DFT results

formula  symmetry  case  method  result  measured
BaCd  R$\bar{3}$m  -  PET-OMAD-S (machine-learned potential)  mean linear thermal expansion coefficient at 300 K 20.84 10⁻⁶/K; mean Grüneisen parameter at 300 K 1.266; heat capacity at constant pressure at 300 K 50.66 J/(mol K); entropy at 298.15 K 112.84 J/(mol K)  -
diamond cubic Si  Fd-3m  -  GGA-PBEsol  mean linear thermal expansion coefficient at 300 K 2.252 10⁻⁶/K; mean Grüneisen parameter at 300 K 0.384; heat capacity at constant pressure at 300 K 19.98 J/(mol K); entropy at 298.15 K 19.67 J/(mol K)  linear thermal expansion coefficient 2.6 10⁻⁶/K (substrate), Grüneisen parameter 0.466 (295 K, from compiled thermal expansion), heat capacity 20 J/(mol K) (at STP), standard entropy 18.9 J/(mol K) (diamond)
rock-salt ScS  -  -  GGA-PBEsol  mean linear thermal expansion coefficient at 300 K 12.44 10⁻⁶/K; mean Grüneisen parameter at 300 K 1.879; heat capacity at constant pressure at 300 K 46.32 J/(mol K); entropy at 298.15 K 52.80 J/(mol K)  -
NaH  Fm$\bar{3}$m  pressure: 12 GPa  GGA-PBEsol  mean linear thermal expansion coefficient at 300 K 10.31 10⁻⁶/K; mean Grüneisen parameter at 300 K 0.872; heat capacity at constant pressure at 300 K 28.58 J/(mol K); entropy at 298.15 K 28.84 J/(mol K)  NaH (Fm-3m) at ambient pressure: linear thermal expansion coefficient 64 10⁻⁶/K (295 K, quoted from Handbook of Physical Quantities), heat capacity 36.39 J/(mol K) (298 K); NaH (cubic, Fm-3m) at ambient pressure: standard entropy 40 J/(mol K) (298 K)
Hf  Fm$\bar{3}$m  -  GGA-PBEsol  mean linear thermal expansion coefficient at 300 K 7.638 10⁻⁶/K; mean Grüneisen parameter at 300 K 1.257; heat capacity at constant pressure at 300 K 25.77 J/(mol K); entropy at 298.15 K 48.19 J/(mol K)  Hf (P63/mmc): Grüneisen parameter 0.98; Hf (hcp, P63/mmc): linear thermal expansion coefficient 5.9 10⁻⁶/K, heat capacity 6.15 cal/(mol K) (298.15 K), standard entropy 43.56 J/(mol K) (298.15 K)
Al4AsP3  P-43m  -  GGA-PBEsol  mean linear thermal expansion coefficient at 300 K 3.144 10⁻⁶/K; mean Grüneisen parameter at 300 K 0.473; heat capacity at constant pressure at 300 K 168.40 J/(mol K); entropy at 298.15 K 182.64 J/(mol K); birefringence (extraordinary less ordinary index) 0.000  -
Be$_{2}$TeS  P$\bar{4}$m2  -  PET-OMAD-S (machine-learned potential)  mean linear thermal expansion coefficient at 300 K 9.970 10⁻⁶/K; mean Grüneisen parameter at 300 K 1.184; heat capacity at constant pressure at 300 K 79.72 J/(mol K); entropy at 298.15 K 85.28 J/(mol K)  -
Fe  Fm$\bar{3}$m  -  PET-OMAD-S (machine-learned potential)  mean linear thermal expansion coefficient at 300 K 11.12 10⁻⁶/K; mean Grüneisen parameter at 300 K 2.622; heat capacity at constant pressure at 300 K 23.28 J/(mol K); entropy at 298.15 K 25.01 J/(mol K)  Fe (bcc, Im-3m): Grüneisen parameter 1.6; Fe (phase not stated): heat capacity 25.1 J/(mol K) (298 K, given as Cv); Fe (α, Im-3m): linear thermal expansion coefficient 12 10⁻⁶/K, standard entropy 6.52 cal/(mol K) (298 K)
K4Mg4SbP3  I4mm  -  PET-OMAD-S (machine-learned potential)  mean linear thermal expansion coefficient at 300 K 23.27 10⁻⁶/K; mean Grüneisen parameter at 300 K 1.260; heat capacity at constant pressure at 300 K 287.8 J/(mol K); entropy at 298.15 K 406.4 J/(mol K)  -
K$_{4}$I$_{3}$Br  Pm$\bar{3}$m  -  GGA-PBEsol  mean linear thermal expansion coefficient at 300 K 44.87 10⁻⁶/K; mean Grüneisen parameter at 300 K 1.739; heat capacity at constant pressure at 300 K 210.80 J/(mol K); entropy at 298.15 K 424.08 J/(mol K)  -
InP  -  -  GGA-PBEsol  mean linear thermal expansion coefficient at 300 K 4.455 10⁻⁶/K; mean Grüneisen parameter at 300 K 0.605; heat capacity at constant pressure at 300 K 45.32 J/(mol K); entropy at 298.15 K 64.54 J/(mol K)  linear thermal expansion coefficient 4.6 10⁻⁶/K (sphalerite, 300 K), Grüneisen parameter 0.6 (high-temperature value, thermal expansion), heat capacity 45.2 J/(mol K) (zincblende, 300 K, labelled c_v), standard entropy 59.8 J/(mol K) (298.15 K, evaluated compilation)
antifluorite Li2S  Fm-3m  -  GGA-PBEsol  mean linear thermal expansion coefficient at 300 K 21.61 10⁻⁶/K; mean Grüneisen parameter at 300 K 1.208; heat capacity at constant pressure at 300 K 63.78 J/(mol K); entropy at 298.15 K 58.83 J/(mol K)  standard entropy 60.7 J/(mol K) (cubic, 298 K)